Simulation summary

AgMg2InSe4 (No. 8) by hybrid DFT (HSE06) → computed min. direct gap 1.14 eV, computed SOC-corrected band gap 1.12 eV
TlYIn2Br6 (R3) by hybrid DFT (HSE06) → computed min. direct gap 3.65 eV, computed SOC-corrected band gap 3.39 eV, computed direct band gap with SOC 3.45 eV
Rb3Na2AuSb2 (No. 166) by hybrid DFT (HSE06) → computed min. direct gap 1.92 eV, computed SOC-corrected band gap 1.19 eV, computed direct band gap with SOC 1.76 eV
mullite-type PbAlO(BO3) by DFT (r2SCAN) → computed min. direct gap 3.54 eV, computed SOC-corrected band gap 3.24 eV
TlPaVO5 (No. 15) by hybrid DFT (HSE06) → computed min. direct gap 2.29 eV, computed SOC-corrected band gap 2.21 eV
Li6CuB4O10 (No. 2) by DFT (r2SCAN) → computed min. direct gap 2.33 eV
Mg2CdTe3 (No. 9) by GW (G₀W₀@r2SCAN) → computed min. direct gap 3.28 eV, quasiparticle weight at the valence band maximum 0.78, QP renormalization factor Z_CBM 0.81, computed SOC-corrected band gap 3.02 eV, computed direct band gap with SOC 3.02 eV
SrB7C2N4H3 (No. 1) by hybrid DFT (HSE06) → computed min. direct gap 3.49 eV, computed SOC-corrected band gap 3.42 eV, ρ_calc 2.22 g/cm3, ΔE vs. competing phases 64 meV atom⁻¹
ScV3O9 (No. 15) by hybrid DFT (HSE06) → computed min. direct gap 4.15 eV, computed SOC-corrected band gap 4.11 eV
LiTl3Te2Se6 (No. 12) by r2SCAN+rVV10 → computed min. direct gap 0.24 eV, computed SOC-corrected band gap 0.06 eV
Li4Ba3SrP4 (No. 164) by hybrid DFT (HSE06) → computed min. direct gap 1.74 eV, computed SOC-corrected band gap 1.65 eV, ρ_calc 3.68 g/cm3, ΔE vs. competing phases 1 meV atom⁻¹
LiCoF6 (No. 2) by hybrid DFT (HSE06) → computed min. direct gap 2.86 eV
YAgOTe (P4/nmm) by hybrid DFT (HSE06) → computed min. direct gap 2.17 eV, computed SOC-corrected band gap 1.92 eV
CaNiP4O12 (No. 15) by hybrid DFT (HSE06) → computed min. direct gap 6.11 eV
Ba5RhBr5 (No. 12) by hybrid DFT (HSE06) → computed min. direct gap 0.45 eV
Mg5NiO6 (No. 12) by GW (G₀W₀@r2SCAN) → computed min. direct gap 6.04 eV, computed SOC-corrected band gap 6.00 eV, quasiparticle weight at the valence band maximum 0.72, QP renormalization factor Z_CBM 0.70
ZnAu2SiTe4 (No. 81) by hybrid DFT (HSE06) → computed min. direct gap 2.49 eV, computed SOC-corrected band gap 2.32 eV, ρ_calc 5.24 g/cm3
K2TiTeO6 (No. 146) by hybrid DFT (HSE06) → computed min. direct gap 4.17 eV, computed SOC-corrected band gap 4.13 eV, computed direct band gap with SOC 4.17 eV
urea (CH4ON2) (P-421m) by hybrid DFT (HSE06) → computed min. direct gap 6.65 eV; vs measured: optical gap 6.18 eV (optical data)
ZrSn3F10 (Cmcm) by hybrid DFT (HSE06) → computed min. direct gap 5.15 eV, computed SOC-corrected band gap 5.09 eV, computed direct band gap with SOC 5.12 eV
Cs2PtBr2Cl4 (No. 139) by hybrid DFT (HSE06) → computed min. direct gap 2.74 eV, computed SOC-corrected band gap 2.53 eV, computed direct band gap with SOC 2.54 eV
Bi2O2Te (I4/mmm) by hybrid DFT (HSE06) → computed min. direct gap 1.66 eV, computed SOC-corrected band gap 0.06 eV, computed direct band gap with SOC 1.03 eV
monoclinic Y2O3 (C2/m) by GW (G₀W₀@r2SCAN) → computed min. direct gap 6.46 eV, quasiparticle weight at the valence band maximum 0.77, QP renormalization factor Z_CBM 0.83, computed SOC-corrected band gap 6.24 eV, computed direct band gap with SOC 6.46 eV; vs measured: Y2O3 (Ia-3): band gap 5.6 eV (approximate value); Y2O3 (bixbyite, Ia-3): band gap 5.5 eV
AcAgS2 (P-421m) by hybrid DFT (HSE06) → computed min. direct gap 2.22 eV, computed SOC-corrected band gap 2.22 eV, computed direct band gap with SOC 2.22 eV